Computed values

According to GGA-PBEsol, AlGa$_{3}$NP$_{3}$ (space group Pmm2, no. 25) has an average volume per atom of 17.4 A^3/atom. At the r²SCAN level, Cu$_{3}$TaZr$_{2}$ (space group P4/mmm, no. 123) shows an average volume per atom of 16.4 A^3/atom. According to r²SCAN, SnNi$_{2}$La$_{2}$ (space group P4/mbm, no. 127) has an average volume per atom of 22.5 A^3/atom. According to optB88-vdW, MgK$_{2}$Cl$_{2}$I$_{2}$ (space group I4/mmm, no. 139) has an average volume per atom of 31.2 A^3/atom. According to LDA, Cd$_{2}$SSe (space group I4$_{1}$/amd, no. 141) has an average volume per atom of 20.5 A^3/atom. Measurements on Te2O5 (P21) find a volume of 13.85 Å³/atom (diffraction). At the r²SCAN level, ditellurium pentoxide (Te$_{2}$O$_{5}$) (space group P2$_{1}$, no. 4) shows an average volume per atom of 14.2 A^3/atom. At the r²SCAN level, TaSn$_{2}$Tl$_{2}$O$_{5}$ (space group P2$_{1}$/c, no. 14) shows an average volume per atom of 17.5 A^3/atom. According to r2SCAN+rVV10, NpTlRbTe$_{3}$ (space group P2$_{1}$/m, no. 11) has an average volume per atom of 37.4 A^3/atom. According to PET-OMat-S (machine-learned potential), IrNiRu$_{2}$Sr$_{2}$As$_{4}$ (space group C222, no. 21) has an average volume per atom of 20.0 A^3/atom. According to PET-OMat-S (machine-learned potential), Pd$_{2}$Si$_{3}$ (space group P$\bar{4}$c2, no. 116) has an average volume per atom of 15.7 A^3/atom. According to r²SCAN, SrMg2Ag3 (space group Cmcm) has an average volume per atom of 24.0 A^3/atom. At the r²SCAN level, LiSrAlSb2 (space group P2/m) shows an average volume per atom of 28.0 A^3/atom. At the r2SCAN+rVV10 level, CdZn2PBr3 (space group Pm) shows an average volume per atom of 27.0 A^3/atom. At the PET-MAD-S 1.6 (machine-learned potential) level, In2Bi3Sb (space group P-6m2) (-3% uniaxial strain along [0001]) shows an average volume per atom of 29.9 A^3/atom. According to r²SCAN, Ni2In2Sb (space group P-3m1) has an average volume per atom of 18.0 A^3/atom. According to OFR2, CoFe$_{3}$N$_{4}$ (space group P$\bar{4}$3m, no. 215) (+1% (001) biaxial strain) has an average volume per atom of 9.3 A^3/atom. According to r²SCAN, CaZnAsO$_{4}$F (space group C2/c, no. 15) has an average volume per atom of 12.3 A^3/atom. According to PET-OMat-S (machine-learned potential), Al$_{4}$Ni$_{2}$CoIr (space group Cm, no. 8) has an average volume per atom of 12.5 A^3/atom. According to r2SCAN+rVV10, Eu$_{2}$KCsSb$_{2}$ (space group P4mm, no. 99) has an average volume per atom of 43.2 A^3/atom. At the r²SCAN level, Ga$_{5}$Sc$_{3}$N$_{8}$ (space group I$\bar{4}$m2, no. 119) shows an average volume per atom of 12.6 A^3/atom. At the r²SCAN level, Cu$_{3}$Pt$_{2}$Ba (space group P6/mmm, no. 191) shows an average volume per atom of 17.9 A^3/atom. At the OFR2 level, AlRh$_{7}$ (space group Fm$\bar{3}$m, no. 225) shows an average volume per atom of 13.5 A^3/atom. According to GGA-PBEsol, MnLiRb$_{2}$H$_{6}$ (space group P$\bar{3}$m1, no. 164) has an average volume per atom of 14.4 A^3/atom. At the LDA level, Li2CdSiSe2Te2 (space group Fmm2) shows an average volume per atom of 25.3 A^3/atom. According to r²SCAN, Pd$_{4}$FeV (space group Pmmm, no. 47) has an average volume per atom of 14.3 A^3/atom. In the lab, MgMn2O4 (I41/amd) shows a volume of 10.88 Å³/atom (diffraction). According to r2SCAN+U, MgMn2O4 (space group I41/a) has an average volume per atom of 10.8 A^3/atom. According to GGA-PBEsol, Al$_{2}$W$_{3}$ (space group P4/mbm, no. 127) has an average volume per atom of 15.0 A^3/atom. According to r2SCAN+rVV10, Sn$_{2}$InSb (space group Pmmn, no. 59) has an average volume per atom of 35.1 A^3/atom. At the r²SCAN level, Ni$_{2}$SrPH (space group Cmcm, no. 63) shows an average volume per atom of 13.3 A^3/atom. According to r²SCAN, dipotassium diselenide (KSe) (space group P6$_{3}$/mmc, no. 194) has an average volume per atom of 34.1 A^3/atom. When V2CaO4 (Pnma) is measured, the volume is 10.54 Å³/atom (diffraction). At the r2SCAN+U level, V$_{2}$CaO$_{4}$ (space group C222$_{1}$, no. 20) shows an average volume per atom of 10.6 A^3/atom. At the r²SCAN level, V$_{2}$ThEuO$_{8}$ (space group I$\bar{4}$m2, no. 119) shows an average volume per atom of 14.6 A^3/atom.